Calculations on Co2GaAl [Fm-3m] with PBEsol+DMFT yield an electronic specific-heat coefficient γ of 5.372 mJ/(mol K²).
Calculations on Co2Ag3Cu3 [C2/m] with PBEsol+DMFT yield an electronic specific-heat coefficient γ of 111.44 mJ/(mol K²).
With PBEsol+DMFT, we obtain for Rh₆CuNiAl₄ [#139] (under biaxial strain of +2.4% in the (001) plane, other dimensions fixed) an electronic specific-heat coefficient γ of 31.49 mJ/(mol K²).
With PBEsol+DMFT, we obtain for kotulskite (PdTe) [#194] (-0.5% biaxial strain parallel to (0001)) an electronic specific-heat coefficient γ of 2.722 mJ/(mol K²). Experimentally, PdTe (P63/mmc) has a Sommerfeld coefficient of 6.3 mJ/(mol K²) (below 10 K, from the heat capacity, on a polycrystal).
Calculations on a (010) thin film of MgNi₅ (t ≈ 11 Å, outermost Ni atoms replaced with Pt) with PBEsol+DMFT yield an electronic specific-heat coefficient γ of 47.430 mJ/(mol K²).
With PBEsol+DMFT, we obtain for Mg2Nb2Zr [I4/mmm] an electronic specific-heat coefficient γ of 12.025 mJ/(mol K²).
With PBEsol+DMFT, we obtain for A15 V3Sn [Pm-3n] an electronic specific-heat coefficient γ of 20.388 mJ/(mol K²).
With PBEsol+DMFT, we obtain for Co4Ti3Ni [Im-3m] an electronic specific-heat coefficient γ of 34.320 mJ/(mol K²).
With PBEsol+DMFT, we obtain for a (100) film of SmCoGe (about 11 Å thick, with Sn for the outermost Ge) an electronic specific-heat coefficient γ of 4.032 mJ/(mol K²).
With PBEsol+DMFT, we obtain for NbPt₃S₈ [#164] (+2.4% biaxial strain parallel to (0001)) an electronic specific-heat coefficient γ of 8.98 mJ/(mol K²).
Calculations on a BaMoSbO₆(112̄0) slab [#149] (5.4-Å-thick slab) with PBEsol+DMFT yield an electronic specific-heat coefficient γ of 13.374 mJ/(mol K²).
Calculations on BaMgNi5P2 [P4/mmm] with PBEsol+DMFT yield an electronic specific-heat coefficient γ of 18.945 mJ/(mol K²).
Calculations on La3Ni2N3Sb2 [I4/mmm] with PBEsol+DMFT yield an electronic specific-heat coefficient γ of 5.51 mJ/(mol K²).
With PBEsol+DMFT, we obtain for Ta₆NiGe₂ [#189] an electronic specific-heat coefficient γ of 8.136 mJ/(mol K²).
With PBEsol+DMFT, we obtain for Hf₂Ir₂CoNiAl₂ [#115] an electronic specific-heat coefficient γ of 22.416 mJ/(mol K²).
Calculations on a (100) thin film of MoCo₂Pt (film thickness ~7 Å) with PBEsol+DMFT yield an electronic specific-heat coefficient γ of 28.348 mJ/(mol K²).
With PBEsol+DMFT, we obtain for TiNbC2 [R-3m] an electronic specific-heat coefficient γ of 3.216 mJ/(mol K²).
With PBEsol+DMFT, we obtain for NiAg₇ [#225] an electronic specific-heat coefficient γ of 8.168 mJ/(mol K²).
Calculations on MoNAs [Cmc21] with PBEsol+DMFT yield an electronic specific-heat coefficient γ of 1.920 mJ/(mol K²).
Calculations on BaRhGa₃ [#107] with PBEsol+DMFT yield an electronic specific-heat coefficient γ of 7.700 mJ/(mol K²).
With PBEsol+DMFT, we obtain for CoAu₅In₂ [#25] an electronic specific-heat coefficient γ of 91.84 mJ/(mol K²).
Calculations on FeCo₂Te₄ [#12] with PBEsol+DMFT yield an electronic specific-heat coefficient γ of 25.025 mJ/(mol K²).
With PBEsol+DMFT, we obtain for a TaNb₂Ge₂(100) slab [#127] (3.4-Å-thick slab) an electronic specific-heat coefficient γ of 12.530 mJ/(mol K²).
Calculations on Ti2Cu2GeSiSb2 [P-4m2] (on the lattice of Zr2Cu2GeSiSb2) with PBEsol+DMFT yield an electronic specific-heat coefficient γ of 6.720 mJ/(mol K²).